With r²SCAN+U, we obtain for Sr2CoPtO6 (P21/c) a mean Bader charge (Sr) of 1.63 e, a mean Bader charge (Co) of 1.74 e, a mean Bader charge (Pt) of 1.79 e and a mean Bader charge (O) of -1.13 e.
Calculations on Y2Au2Sn (P4/mbm) with DFT (r2SCAN) yield a shear modulus of 38.5 GPa, a Young's modulus of 101 GPa, a Poisson ratio of 0.31, a density of 9.78 g/cm³, a hydrostatic bulk modulus of 90.5 GPa and a universal anisotropy index of 0.24.
With DFT (r2SCAN), we obtain for ScPd3Ga2 (#194) a unscreened plasma energy of free electrons of 4.84 eV, a least unscreened plasma energy over polarisations of 3.48 eV, a lowest plasmon of 13.20 eV, a plasmonic quality −ε1/ε2 at 633 nm of 0.35, a sunlight absorbed by an opaque piece of 39 % and a daylight through a 10 nm film of 43 %.
With r²SCAN+U, we obtain for spinel Ni2GeO4 a gain of a spin spiral over the lowest collinear order of 0.8 meV per magnetic atom, a period of the spin spiral of 10 Å, an angle from collinear of the spiral's nearest spins that turn of 71 ° and a twist of the spin spiral of 344 ° per nm.
Calculations on W3Mn20C6 (#166) with DFT (r2SCAN) yield a shear modulus of 100 GPa, a Young's modulus of 243 GPa, a Poisson ratio of 0.22, a density of 9.15 g/cm³, a hydrostatic bulk modulus of 142 GPa and a universal anisotropy index of 0.18.
With DFT (r2SCAN), we obtain for a random alloy of MnPt0.75Ir0.25 (P4/mmm) a mean nearest neighbour distances (Mn–Pt) of 2.71 Å, a mean nearest neighbour distances (Mn–Ir) of 2.69 Å, a mean nearest neighbour distances (Pt–Pt) of 2.81 Å, a mean nearest neighbour distances (Pt–Ir) of 2.80 Å and a mean nearest neighbour distances (Ir–Ir) of 2.77 Å.
With r²SCAN+rVV10, we obtain for NaZnInCl6 (#163) a field gradient Vzz (Na) of -0.145 ×10²¹ V/m², a field gradient's asymmetry (Na) of 0.00, a quadrupole coupling size (Na) of 0.366 MHz, a highest NQR line (Na) of 0.183 MHz, a field gradient Vzz (Zn) of 0.052 ×10²¹ V/m² and a field gradient's asymmetry (Zn) of 0.00.
Calculations on K2PaV2O7 (#12) with r²SCAN+U shifted to the HSE06 gap yield a calculated onset above band gap of 0.21 eV, an onset of direct absorption at 10 per μm of 1.44 eV and an efficiency of an ideal solar cell 0.5 μm thick by direct absorption of 25.8 %.
Calculations on Li3SeH (Pm-3m) with DD-RSH-CAM yield a calculated smallest direct gap of 5.597 eV.
Calculations on α-AgGaO2 (#166) (-1% uniaxial strain along [11-20]) with hybrid DFT (HSE06) yield a calculated smallest direct gap of 3.423 eV, an energy relative to the unstrained cell of 0.820 meV/atom and a uniaxial stress, positive in tension of -2.208 GPa. As measured, unstrained AgGaO2 (Pna21) has a band gap of 2.19 eV (powder).
Calculations on Mg4MnS5 (C2/m) with DFT (r2SCAN) (remark: without LO-TO splitting) yield a top optical phonon of 325 cm⁻¹.
With hybrid DFT (HSE06), we obtain for Te on Al's site in amorphous AlN (mean over sites) (remark: this method missed its lab check in oxides; a learned potential made the glass; only 3 of 6 sites gave a value) a vertical level above valence band (charge +1 to +2) of -0.27 eV and a vertical level below conduction band (charge +1 to +2) of 3.72 eV.